DFT results

Formula  Space group  System  Functional  Remark  Result  measured
CaMgPt  Pnma  -  r2SCAN meta-GGA  -  bulk modulus 68 GPa  -
hexagonal strontium cobaltite  -  -  r2SCAN+U  -  quadrupole coupling size (Co) 132 MHz; highest NQR line (Co) 26.2 MHz; field gradient Vzz (O) -12.3 ×10²¹ V/m²; field gradient's asymmetry (O) 0.21; quadrupole coupling size (O) 7.59 MHz; highest NQR line (O) 2.26 MHz  -
Ba3Pd2  R-3  -  r2SCAN meta-GGA  -  elastic constant (C15) 0.6 GPa  -
(112) LaMgIn₅ surface  P4/mmm  -  r2SCAN meta-GGA  -  work function 3.81 eV  -
titanium diselenide (TiSe₂)  P6₃mc  -  rVV10  without LO-TO splitting  top optical phonon 291 cm⁻¹  -
Sc₄Rh₂PtGa  R3̄m  Sn_Ga, 1-in-4 replacement  PET-MAD-S 1.6 (machine-learned potential)  -  substitution energy 0.45 eV  -
bismuth nickel manganese oxide (Bi₂NiMnO₆)  C2/c  -  r2SCAN+U  -  bulk modulus 137 GPa  -
LiMg₂AlO₄  I4̄2m  -  DFT (PBEsol)  -  energy of formation -2.68 eV per atom  -
ordered Mg₀.₅Hg₀.₅S  Cm  -  r2SCAN meta-GGA  -  hole mass (along b) 0.81 m_e; hole mass (at 28° from [101]) 1.3 m_e; hole mass (at 16° from [10−1]) 3.2 m_e  -
SmMnSi  P4/nmm  -  r2SCAN meta-GGA  -  states at the Fermi level 0.27 per eV per atom  -
CsAu₂UI₈  C2/m  -  r2SCAN+rVV10  -  field gradient Vzz (Cs) -3.67 ×10²¹ V/m²; field gradient's asymmetry (Cs) 0.46; quadrupole coupling size (Cs) 0.305 MHz; highest NQR line (Cs) 0.064 MHz  -
LaMo(PO₄)₂  P3̄m1  -  r2SCAN+U shifted to the HSE06 gap  -  refractive index at 589 nm (across c) 1.83; refractive index at 589 nm (along c) 1.88  -
Cu₅PuBr₁₂  C2/m  -  r2SCAN+U+rVV10  -  sizes of spin moments (with spin-orbit coupling, Pu) 3.95 μB; net spin moment (with spin-orbit coupling) 6.85 μB per formula unit  -
Ca₂V₃O₈  C2/m  -  r2SCAN+U  -  shear modulus 57.6 GPa; Young's modulus 151 GPa; Poisson ratio 0.31; density 3.83 g/cm³; hydrostatic bulk modulus 130 GPa; universal anisotropy index 0.58  -
Cu₂MnCr₃O₈  R3̄m  -  r2SCAN+U  -  volume 10.3 Å³ per atom  -
La₃IrSe₂  Fddd  -  r2SCAN+rVV10  -  plasma frequency 1.71 eV; rms Fermi velocity 2.34 ×10⁵ m/s; resistivity times mean free path 43.5 ×10⁻¹⁶ Ω m²; lowest plasma frequency 0.90 eV; highest plasma frequency 2.15 eV; resistivity times mean free path along best axis 27.7 ×10⁻¹⁶ Ω m²  -
Ge(SH)₂S  Imm2  -  r2SCAN+SOC  -  valence spin splitting 0.00 meV; conduction spin splitting 0.00 meV  -
HgCdTe2  Pnma  (810) surface  r2SCAN+rVV10  perhaps lowered by a distortion  surface energy 0.34 J/m²  -
barium monoferrite (BaFe₂O₄)  Cmc2₁  -  r2SCAN+U  -  hole mass (along a) 5.5 m_e; hole mass (along c) 28 m_e; hole mass (along b) 39 m_e  -
C₅H₆N₃NaO₇  P2₁/m  -  HSE06 hybrid DFT  -  computed band gap 3.28 eV  -
Ag₂Ta₂O₇  Fd3̄m  -  r2SCAN meta-GGA  -  net moment 0.18 μB per atom  -
Ba₆SrZr(BO₃)₆  R3̄  Vac_Ba  r2SCAN with HSE06 band edges  further charges may be stable  transition level above valence band (-1/-2) 1.90 eV; transition level below conduction band (-1/-2) 3.98 eV  -
Y2Au2Te  P-6m2  -  MACE-MPA-0 (machine-learned potential)  -  energy of formation -0.98 eV per atom  -
Li2Mn3SnO8  Cmc21  -  r2SCAN+U  -  net spin moment (with spin-orbit coupling) 3.00 μB per formula unit  -
C₆H₄CuN₅  P1̄  -  r2SCAN+SOC  The holes are so heavy that they may hop rather than move in bands, which the calculation assumes  undoped Seebeck coefficient with scattering by density of states (900 K) -317 μV/K  -
AcOCl  P4/nmm  -  r2SCAN meta-GGA  -  mean phonon frequency (Ac) 106 cm-1; mean phonon frequency (O) 365 cm-1; mean phonon frequency (Cl) 146 cm-1  -
MgCd₂Te₃  Cmc2₁  with the lattice vectors of MgHg₂Te₃  HSE06 hybrid DFT  -  lowest optical phonon at the zone centre (negative if imaginary) 32.71 cm⁻¹  -
CaRuRhAs₂  I4̄m2  -  DFT (PBEsol)  -  elastic constant C33 104.0 GPa; elastic constant C44 39.91 GPa; Drude plasma energy (mean over directions) 3.723 eV; Drude plasma energy (in the basal plane) 3.201 eV; Drude plasma energy (along c) 4.592 eV; resistivity times mean free path, ρλ (mean over directions) 18.74 10⁻¹⁶ Ω m²  -
CdO  Fm-3m  +2% biaxial strain in the (001) plane, other dimensions held  HSE06 hybrid DFT  doubtful  computed smallest direct gap 1.899 eV  CdO (Fm-3m): smallest direct gap = 2.29 eV (polycrystal, optical, degenerate n-type, annealed at 1000 C, Burstein-shifted, photocurrent spectroscopy)
BaCu₃O₄  Cmmm  (010)-plane biaxial strain: +2%  r2SCAN meta-GGA  -  volume 15.4 Å³ per atom  unstrained BaCu3O4 (Cmmm): volume = 14.97 Å³/atom (diffraction)
antifluorite magnesium silicide  -  +2.4% axial strain along [111] at fixed cross-section  HSE06@PBE  -  computed band gap 0.55 eV  unstrained Mg2Si (antifluorite, Fm-3m): band gap = 0.77 eV (0 K, indirect)
FrCr(CO3)2  R-3  -  r2SCAN+U  -  magnetisation 0.25 T  -